formula & space group & case & theory & remark & volume [Å³/atom] & lab value \\
\hline
IrSiAsP & P2_1/c & - & r2SCAN & - & 17 & - \\
beta-TaNO & P2_1/c & at 10 GPa & r2SCAN+SOC & - & 10 & TaNO (P21/c) at ambient pressure: volume = 10.66 Å³/atom (diffraction) \\
CaRu6As4 & P-6m2 & - & r2SCAN & - & 15 & - \\
Li2UO3 & Cmmm & - & r2SCAN+U & - & 13 & - \\
Mo3CrRh11Pt & Amm2 & - & r2SCAN & - & 14 & - \\
wurtzite CdTe & P6_3mc & -0.8% biaxial strain in the (10-10) plane & PBEsol & - & 34 & unstrained CdTe (F-43m): volume = 34.01 Å³/atom (diffraction) \\
OsGaCl6 & R-3m & - & r2SCAN & not the ground state; doubtful: two programs disagree under PBEsol & 33 & - \\
CdIn2SeTe3 & P1 & - & PET-OMat-S+D3(BJ) (machine-learned potential) & - & 33 & - \\
B20 PtAl & P2_13 & -2.4% uniaxial strain along [001] & HSE06 & - & 14 & - \\
TiIrAl3 & P3m1 & - & r2SCAN & - & 17 & - \\
Mg12Zn2In5 & C2/m & - & r2SCAN & - & 22 & - \\
Nb6MnTl & Pm-3 & - & PET-OMat-S (machine-learned potential) & - & 18 & - \\
CdZnSeTe & P3m1 & -1.5% biaxial strain in the (0001) plane & PBEsol & - & 27 & - \\
Zr3PtS8 & P-3m1 & - & r2SCAN+D3(BJ) & doubtful & 22 & - \\
SmOs4B4 & P4_2/n & - & r2SCAN & - & 13 & - \\
V2CrIr2CuGa2 & P-4m2 & - & MACE-MPA-0 (machine-learned potential) & - & 14 & - \\
stannite Cu2ZnGeSe4 & - & +1% biaxial strain in the (001) plane & HISS & - & 22 & unstrained Cu2ZnGeSe4 (I-42m): volume = 21.73 Å³/atom (diffraction) \\
FrCuAmS3 & Cmcm & - & r2SCAN+rVV10 & - & 27 & - \\
Ba4ZrO6 & R-3c & - & r2SCAN & - & 18 & - \\
C20S2F14 & C2/m & - & r2SCAN+rVV10 & - & 12 & volume = 11.92 Å³/atom (100 K, diffraction) \\
CoRh4 & I4/m & - & r2SCAN & - & 13 & - \\
NbAs2 & C2/m & -3% biaxial strain in the (100) plane & PET-OMat-S (machine-learned potential) & - & 18 & unstrained NbAs2 (C2/m): volume = 18.01 Å³/atom (295 K, diffraction) \\
ordered Si0.375Ge0.625O2 & P1 & at 3 GPa & r2SCAN & - & 12 & - \\
TiIr2 & Immm & - & r2SCAN & - & 15 & - \\
anatase-type ZrO2 & - & - & PET-OMat-S (machine-learned potential) & - & 15 & ZrO2 (P21/c): volume = 11.72 Å³/atom (diffraction) \\
Nb3Ge & I-4 & - & r2SCAN & - & 18 & Nb3Ge (Pm-3n): volume = 17.25 Å³/atom (diffraction) \\
Rh4PdGa5 & P4/mmm & - & r2SCAN & - & 14 & - \\
Sr2PdSn3 & Cm & - & BEEF-vdW & - & 29 & - \\
Rb3ErF6 & Fm-3m & - & r2SCAN & - & 22 & - \\
Hf5Sb3N & P63/mcm & - & r2SCAN & - & 19 & - \\
Ag2ScAlO4 & P-3m1 & 1 + 1 superlattice & r2SCAN & - & 12 & - \\
Cu3Sb & I-43d & - & r2SCAN & - & 16 & - \\